At the r²SCAN level, TaVMn2Fe2Ge2 [P-4m2] shows a volume of 14 Å³/atom.
At the r²SCAN level, rhombohedral MnSc7Cl12 [R-3] shows a volume of 23 Å³/atom.
According to LAK, tetragonal TiNbAl2 [P4/mmm] has a volume of 17 Å³/atom.
When YSb (Fm-3m) is measured, the volume is 29.28 Å³/atom (diffraction). At the r2SCAN+rVV10 level, B2 YSb shows a volume of 27 Å³/atom.
At the MACE-MPA-0 (machine-learned potential) level, orthorhombic In2NSb [Pmc21] shows a volume of 24 Å³/atom.
At the r²SCAN level, cubic Pb2Y2O7 [Fd-3m] shows a volume of 14 Å³/atom.
At the r²SCAN level, tetragonal V4CrIr5 [P4/mmm] shows a volume of 14 Å³/atom.
At the HSE06 level, rhombohedral In7N3Sb4 [R3] (P = 6 GPa) shows a volume of 23 Å³/atom.